DFT results

When Al2ZnY3 [#123] is calculated with r²SCAN, the density is 4.612 g/cm³, the mean distance to the nearest neighbour is 3.099 Å, the lattice constant a is 3.555 Å, the lattice constant c is 11.00 Å and the mean distance from the Y site to its 14 nearest neighbours is 3.317 Å.

We ran GGA-PBEsol on monoclinic ZrO2 [P21/c] (-2.4% uniaxial strain along [010]) and found that its lowest optical phonon at the zone centre (negative if imaginary) is 80.52 cm⁻¹, its mean lattice thermal conductivity at 300 K is 10.56 W/(m K) and its mean lattice thermal conductivity at 300 K with a single isotope of each element is 10.66 W/(m K). Experiment gives unstrained ZrO2 (monoclinic, P21/c) a thermal conductivity of 7.1 W/(m K) (ceramic, 298 K).

We ran HSE on TiHfP [#189] (uniaxially strained by +1% along [11-20]) and found that its density of states within about 0.2 eV of the Fermi level is 0.466 states/eV per atom.

We ran r²SCAN on RhTi3N [#63] and found that its colour CIELAB (L*) is 78, its colour CIELAB (a*) is 0.00, its colour CIELAB (b*) is 7 and its colour CIELAB (C*) is 7.

When Mo3RuCN [#44] is calculated with GGA-PBEsol, the bulk modulus is 294 GPa.

We ran r²SCAN on Ir3MgCa3 [#63] and found that its magnetic moment is 0.00 μB/atom.

When Bi2OSe2 [#12] (cell parameters taken from Bi2OS2) is calculated with rVV10 (remark: without LO-TO splitting), the highest zone-center phonon is 502 cm-1.

When TiCu2Sb [#123] is calculated with r²SCAN, the mean interband ε2 from 800 to 2500 nm is 21.

When a TaB2(0001)/Ca5P3O12F(0001) stack is calculated with r²SCAN+rVV10 (remark: this method failed a lab check: work of separation), the work of separation is 0.683 J/m².

When LaRhAl4Si2 [P4/mmm] is calculated with r²SCAN, the root mean square Fermi speed is 0.57 ×10⁶ m/s, the coupling weighted logarithmic mean phonon energy is 19 meV, the coupling weighted root mean square phonon energy is 26 meV, the lambda times mean square phonon energy is 300 meV², the phonon energy below which half of lambda lies is 19 meV and the highest phonon energy is 56 meV.

We ran MACE-MPA-0 (machine-learned potential) on GaInAu2Te4 [#121] and found that its lowest optical phonon at the zone centre (negative if imaginary) is 26.44 cm⁻¹.

When InZnPd6Ba2 [#148] is calculated with r²SCAN, the shear modulus is 17.5 GPa, the Young's modulus is 49.0 GPa, the Poisson ratio is 0.40, the density is 8.19 g/cm³, the hydrostatic bulk modulus is 78.1 GPa and the universal anisotropy index is 3.2.

We ran SevenNet-l3i5 (machine-learned potential) on cubic Laves phase Ni2Hf and found that its volume is 13.8 Å³/atom. Experiment gives it a volume of 13.72 Å³/atom (diffraction).

We ran r²SCAN+rVV10 on PuHBrCl [#160] and found that its field gradient Vzz (H) is -0.51 ×10²¹ V/m², its field gradient's asymmetry (H) is 0.12, its quadrupole coupling size (H) is 0.035 MHz, its highest NQR line (H) is 0.027 MHz, its field gradient Vzz (Br) is 3.95 ×10²¹ V/m² and its field gradient's asymmetry (Br) is 0.44.

When a sheet of Ge2SeTe (+3% uniaxial strain along a shortest lattice vector) is calculated with MS0, the ionization potential is 4.38 eV.

We ran r²SCAN on Pt4Mg2Si3 [#64] (remark: metallic, and in good metals electrons carry most of the heat) and found that its bulk over shear modulus is 3.64, its longitudinal sound speed is 4.60 km/s, its transverse sound speed is 2.06 km/s, its mean sound speed is 2.33 km/s, its Debye temperature is 277 K and its minimum lattice thermal conductivity is 0.78 W/(m K).